DFT results

[r²SCAN] barium pentatitanate [P21/c]: cell volume per atom = 11.9 Å^3/atom [measured: volume 11.77 Å³/atom (diffraction)]
[r2SCAN+U shifted to the HSE06 gap] BaFePuO6 [P-31c]: refractive index perpendicular to the c axis at 589 nm = 2.42, real part of the refractive index for E ∥ c at 589 nm = 2.14
[r²SCAN] RbVO2(SO4) [P212121]: V quadrupolar coupling magnitude = 4.89 MHz, highest-frequency V NQR line = 1.01 MHz, sulfur electric field gradient (V_zz) = -3.63 ×10²¹ V/m², quadrupole asymmetry parameter for sulfur = 0.95, S quadrupolar coupling magnitude = 6.09 MHz, highest-frequency S NQR line = 3.47 MHz
[r²SCAN] Fe5TaZr4 [P4/mmm]: DOS at the Fermi level = 0.47 per eV per atom
[r2SCAN with spin–orbit coupling] TlLiNa2F6 [P21/c]: spin-orbit-induced spin splitting in the valence band = 0.00 meV, spin-splitting parameter α of the valence band = 0.00 eV Å, SOC-induced conduction-band spin splitting = 0.00 meV, SOC-induced spin-splitting parameter α (conduction band) = 0.00 eV Å
[r²SCAN] ReCaN3 [C2/c]: rhenium electric field gradient (V_zz) = 13.9 ×10²¹ V/m², quadrupole asymmetry parameter for rhenium = 0.48, Re quadrupolar coupling magnitude = 650 MHz, highest-frequency Re NQR line = 187 MHz
[GGA-PBEsol] Al3In3P2Sb4 [P1], point defect V_P^0 (next to 2 Al and 2 In), 24-atom simulation cell, with respect to the elemental phases (remark: doubtful): formation enthalpy = 2.03 eV
[GGA-PBEsol] Ag2CaSiS4 [Pmn21]: threshold energy for strong absorption (10 per micrometer) = 3.029 eV, reflectivity R(λ = 589 nm) = 23.00 %, refractive index at a wavelength of 589 nm = 2.843, Im(ñ) at 589 nm = 0.006, refractive index at a wavelength of 193 nm = 1.978, Im(ñ) at 193 nm = 1.465
[r²SCAN] La5Al2Bi [I4/mcm]: saturation magnetic polarisation J_s = 0.044 T, spin polarization P at the Fermi energy = 45 %
[PBEsol+DMFT] Ru3Ta [Pm-3m], same cell size and shape as VRu3: theoretical E_gap = 0.00 eV
[r²SCAN] Ti2NdLiO6 [Pmc21] (remark: 4f levels left out): E above hull = 13 meV/atom, density = 5.06 g/cc
[r²SCAN] BaAg2Ga3 [Cmcm]: DOS at the Fermi level = 0.26 per eV per atom
[r²SCAN] In5Ti2 [P4/mbm], point defect V_Ti^0, under titanium-rich conditions: formation enthalpy = 1.39 eV
[r2SCAN+rVV10] SnBi2S5 [P21/m]: cell volume per atom = 25.3 Å^3/atom
[DD-RSH-CAM] zinc telluride [P63mc], point defect In_Zn, Wyck. 2b, frac. coords. 1/3 2/3 0.75: transition level (-1/+1) above E_v = 2.04 eV, transition level (-1/+1) below E_c = 0.77 eV
[GGA-PBEsol] B6P3BiSb2 [P3m1]: lowest zone-centre optic mode frequency (negative when imaginary) = 58.45 1/cm
[r²SCAN] Co5Ta3B2 [P4/mbm]: Ta 5d orbital occupancy per atom = 4.0, tantalum 5d band centre (filled states only, Fermi level at zero) = -3.01 eV, Co 3d orbital occupancy per atom = 7.7, cobalt 3d band centre (filled states only, Fermi level at zero) = -2.69 eV, B 2p orbital occupancy per atom = 2.8, boron 2p band centre (filled states only, Fermi level at zero) = -4.50 eV
[r2SCAN+rVV10] BiSc2Se [P63/mmc], (10-11)-oriented surface: surface energy γ = 0.98 J/m2
[r2SCAN+rVV10] ZrCr2O8 [P-3m1]: chromium electric field gradient (V_zz) = -0.71 ×10²¹ V/m², quadrupole asymmetry parameter for chromium = 0.00, Cr quadrupolar coupling magnitude = 2.58 MHz, highest-frequency Cr NQR line = 1.29 MHz, zirconium electric field gradient (V_zz) = 2.50 ×10²¹ V/m², quadrupole asymmetry parameter for zirconium = 0.00
[r2SCAN shifted to the HSE06 gap] PuBi2YO8 [C2/m]: theoretical onset energy in excess of the band gap E_g = 0.12 eV, photon energy at which the direct absorption coefficient reaches 10 μm⁻¹ = 2.40 eV, 589 nm absorption coefficient due to k-conserving transitions = 0.00 per μm, limiting efficiency of a 0.5-micrometre-thick solar cell based on the direct absorption spectrum = 18.6 %
[r²SCAN] CuAgCa2F8 [P-1]: elastic stiffness constant C24 = -17.4 GPa, elastic stiffness constant C25 = 3.0 GPa, elastic stiffness constant C26 = -11.9 GPa, elastic stiffness constant C34 = -4.2 GPa, elastic stiffness constant C35 = -1.1 GPa, elastic stiffness constant C36 = -2.9 GPa
[r2SCAN+rVV10 with HSE06 band edges] cubic Pb(110) deposited on orthorhombic Ca2Ge(100), lattice match 2 (remark: this method failed a lab check: a barrier's change between two metals on one substrate): n-type SBH = 0.375 eV, p-type SBH = 0.320 eV
[r²SCAN] BiGa2La8 [C2/m]: nearest-neighbour La–Ga distance = 3.12 Å, d_NN(La–La) = 3.21 Å, nearest-neighbour La–Bi distance = 3.38 Å
[r²SCAN] ZnBaSb2 [I4/mmm]: G-modulus = 25 GPa, Young's modulus E = 62 GPa